We ran HSE on Pd2S3 (space group Cmcm) and found that its computed smallest direct gap is 1.11 eV and its computed Eg^SOC is 1.08 eV. When Ge_Te in GeTe2O6 (space group P2_1/c) is calculated with r2SCAN with HSE06 band edges (remark: further charges may be stable), the N_unpaired (q = 0) is 0.00, the N_unpaired (q = -1) is 1 and the N_unpaired (q = -2) is 0.00. We ran r²SCAN on TaNb2Mn intermetallic (space group P4/mmm) and found that its optical absorption per unit volume of a small spherical particle in water between 400 and 700 nm is 13 μm²/μm³ and its optical absorption per unit volume of a small spherical particle in water between 700 and 1350 nm is 3.6 μm²/μm³. When Y4Te2SeS4 (space group C2/m) is calculated with r2SCAN + spin-orbit coupling, the electrical conductivity per relaxation time σ/τ of the undoped material in its most conductive direction at 900 K is 0.0021 ×10¹⁸ per Ω m s, the σ2/τ (undoped, 900 K) is 0.00023 ×10¹⁸ per Ω m s and the undoped σ/τ along the least conducting axis at 900 K is 0.00013 ×10¹⁸ per Ω m s. We ran r2SCAN+rVV10 with HSE06 band edges on P4/nmm CaHBr(001) on Cc Cu2GeSe3(010) and found that its ΔEv (film relative to the substrate) is -2.12 eV and its ΔEc (film relative to the substrate) is 2.55 eV. We ran rVV10 on WTaSe2Te2 (space group P3m1) and found that its lowest Γ-point phonon frequency excluding acoustic modes (imaginary reported as negative) is 18.16 cm-1. We ran r2SCAN+rVV10 on AuSbSe (space group Cm) (temp. 300 K) and found that its median mean free path of heat carriers is 28 nm, its median vg of heat-carrying phonons is 1.5 km/s and its τ_median of heat-conducting phonons is 18 ps. When I-42d CuInSe2(101) on I-42d CuAlSe2(101) is calculated with r2SCAN+rVV10 with HSE06 band edges (remark: not checked against measurements), the ΔEv (film relative to the substrate) is 0.31 eV and the ΔEc (film relative to the substrate) is -1.25 eV. We ran r2SCAN+U on mercury cadmium plutonium oxide (HgCd2PuO6) (space group P1) and found that its E_above_hull is 105 meV per atom and its ρ_calc is 8.54 g/cc. When MgNi6Ga5 (space group Cmmm) is calculated with r²SCAN, the perceptual lightness L* is 71, the a* is -3, the b* coordinate in CIELAB colour space is 3 and the C* value in CIELAB color space is 4. When SbSeI (antimony selenide iodide) (space group P6_3mc) is calculated with DFT-LDA, the E_form is -0.47 eV per atom. Experimentally, SbSeI (Pnma) has a formation enthalpy of -77.31 kJ/mol (powder, 298 K, electromotive force). We ran r2SCAN+rVV10 with HSE06 band edges on BeO2H2 (001) on NaCl (100) and found that its ΔEv (film relative to the substrate) is -1.06 eV and its ΔEc (film relative to the substrate) is -0.142 eV. When RhIrPt2 intermetallic (space group P4mm) is calculated with r²SCAN, the average Bader volume per Rh atom is 13.1 Å^3, the average Bader volume per Ir atom is 14.5 Å^3 and the average Bader volume per Pt atom is 15.5 Å^3. We ran r2SCAN+rVV10 on amorphous gallium-germanium-selenium (15 at.% Ga, 30 at.% Ge and 55 at.% Se) (remark: a learned potential made the glass; this method failed its lab check; its conductivities tend to be low) and found that its κAF at room temperature is 0.201 W m-1 K-1 and its thermal diffusivity κ/(ρc) at room temperature is 0.137 mm²/s. We ran r²SCAN on Zr2PdAu (space group P4/mmm) and found that its E_form is -0.56 eV per atom. We ran HSE on Sc2MnSe2S2 (space group Cm) and found that its HSE06 birefringence at 248 nm is 0.312 and its HSE06 refractive index at 248 nm is 2.71. We ran r2SCAN+rVV10 on Y6Ge2SbSe3 (space group C2/m) and found that its E_form is -1.69 eV per atom. When platinum indium oxide (PtIn8O8) (space group Fm-3m) is calculated with r2SCAN + spin-orbit coupling (remark: The undoped crystal's own electrons and holes change the coefficient by 10 μV/K or more up to 10¹⁸ per cm³ at 900 K, and the second set's often at heavier doping and lower temperature too. Those values hang on the gap, and on giving electrons and holes the same relaxation time. r2SCAN usually makes a gap too narrow. HSE06 gives these bands a gap of 1.66 eV), the Seebeck coefficient S (undoped, DOS scattering, 900 K) is -496 uV/K. When BaSe2 (space group Cm) is calculated with r2SCAN+rVV10, the m*_DOS (electrons) is 0.65 m₀, the 300 K effective density of conduction-band states NC is 1.3e+19 per cm³, the ΔE to next CB is 0.51 eV, the mh is 1.2 m₀, the valence-band density-of-states effective mass is 1.8 m₀ and the valence-band effective DOS at room temperature is 6.3e+19 per cm³. We ran r2SCAN + spin-orbit coupling on CaLaAgTe2Se (space group Cmcm) and found that its band gap Eg including spin-orbit coupling (r2SCAN) is 1.11 eV. We ran r²SCAN on the (01-11) facet of lithium holmium antimonide (Li3HoSb2) (space group P-3m1) (top layer half a plane of Li, then Li and Sb) and found that its Li surface-atom displacement along the outward normal, referenced to the slab center is -0.46 Å. We ran r²SCAN on Sr2Ir2Ga3 intermetallic (space group C2/m) and found that its Vzz(Sr) is -9.53 ×10²¹ V/m², its (Vxx − Vyy)/Vzz at the Sr site is 0.41, its absolute value of eQV_zz/h at the strontium nucleus is 70.3 MHz and its highest Sr NQR frequency is 11.5 MHz. We ran r2SCAN+rVV10 with HSE06 band edges on V_H in C16H6O8Pb2 (space group C2/m) (8j site, fractional coordinates 0.09, 0.38, 0.72, in equilibrium with the competing phases the host would decompose into) and found that its formation energy at the VBM for charge state +1 is 0.59 eV, its formation energy at the VBM for charge state 0 is 2.14 eV and its formation energy at the VBM for charge state -1 is 4.61 eV. We ran r²SCAN on double perovskite Sr2AlTaO6 (space group Fm-3m) and found that its bulk modulus is 188 GPa.